Calculated properties

Within r²SCAN+rVV10, amorphous Si63B37 oxynitride with 52% N (remark: a learned potential made the glass) is found to have a longitudinal speed of sound of 7.81 km/s and a transverse speed of sound of 4.51 km/s.
In the lab, RbBi2 (Fd-3m) shows a Debye temperature of 127 K (single crystal, calorimetric, low-temperature specific heat). RbBi2 (space group No. 227) was studied in PBE+D3, where its longitudinal speed of sound equals 2.44 km/s, its transverse speed of sound equals 1.18 km/s and its Debye temperature equals 119 K.
Within r²SCAN+D3, Ba2Cu3O4Cl2 (space group No. 139) is found to have a longitudinal speed of sound of 4.44 km/s, a transverse speed of sound of 2.36 km/s and a Debye temperature of 271 K.
In experiments on Cd (P63/mmc), the longitudinal speed of sound is 2.78 km/s (bulk (plate) velocity), the transverse speed of sound is 1.5 km/s (293 K, isotropic solid) and the Debye temperature is 168 K (calorimetric, heat capacity Debye fit). Within revPBE, hcp elemental cadmium is found to have a longitudinal speed of sound of 2.47 km/s, a transverse speed of sound of 1.14 km/s and a Debye temperature of 131 K.
Within r²SCAN+rVV10, melt-quenched amorphous Nb2O5–Ta2O5–WO3 (68.5 mol% Nb2O5, 11.7 mol% Ta2O5, 19.8 mol% WO3) (remark: a learned potential made the glass; the cells have voids) is found to have a longitudinal speed of sound of 4.00 km/s and a transverse speed of sound of 2.27 km/s.
Experimentally, PdPb2 (I4/mcm) has a Debye temperature of 147 K (single crystal, calorimetric, normal-state low-temperature specific heat). PdPb2 (space group No. 140) was studied in BEEF-vdW, where its longitudinal speed of sound equals 2.59 km/s, its transverse speed of sound equals 1.14 km/s and its Debye temperature equals 129 K.
Within r²SCAN+rVV10, amorphous Si51B27Ca22 oxide (remark: a learned potential made the glass) is found to have a longitudinal speed of sound of 5.34 km/s and a transverse speed of sound of 3.00 km/s.
melt-quenched amorphous Al2O3–B2O3–SiO2–BaO (35.2 mol% Al2O3, 21.1 mol% B2O3, 35.9 mol% SiO2, 7.8 mol% BaO) was studied in r²SCAN+rVV10 (remark: a learned potential made the glass; the cells have voids), where its longitudinal speed of sound equals 5.65 km/s and its transverse speed of sound equals 3.10 km/s.
Within r²SCAN+rVV10, melt-quenched amorphous Si0.68Ca0.2B0.12O1.54N0.13 (remark: a learned potential made the glass) is found to have a longitudinal speed of sound of 5.69 km/s and a transverse speed of sound of 3.33 km/s.
Within r²SCAN+rVV10, melt-quenched amorphous Si0.57B0.33Al0.1O1.39N0.26 (remark: a learned potential made the glass; the cells have voids) is found to have a longitudinal speed of sound of 6.05 km/s and a transverse speed of sound of 3.41 km/s.
In the lab, CaO (Fm-3m) shows a longitudinal speed of sound of 8.118 km/s (rock salt, 298 K, Hill average of single-crystal constants, ultrasonic pulse), a transverse speed of sound of 4.92 km/s (rock salt, 298 K, Hill average of single-crystal constants, ultrasonic pulse) and a Debye temperature of 674.4 K (rock salt, single crystal, 298 K, from elastic constants, Hill average from single-crystal constants). Within r²SCAN, burnt lime is found to have a longitudinal speed of sound of 8.17 km/s, a transverse speed of sound of 4.92 km/s and a Debye temperature of 676 K.